crystal  symmetry  case  theory  volume [Å³ per atom]  observed
Li2AgCaF8  C2/m  -  DFT-r2SCAN  12.6  -
rhombohedral molybdenum(IV) sulfide  -  +1% uniaxial strain along [0001]  r2SCAN+D3(BJ)  18.0  unstrained MoS2 (R3m): volume 17.61 Å³/atom (diffraction)
MgZr2N  R3m  -  DFT-PBEsol  17.7  -
Ca4YO(BO3)3 (calcium yttrium oxoborate)  Cm  -  DFT-r2SCAN  12.4  -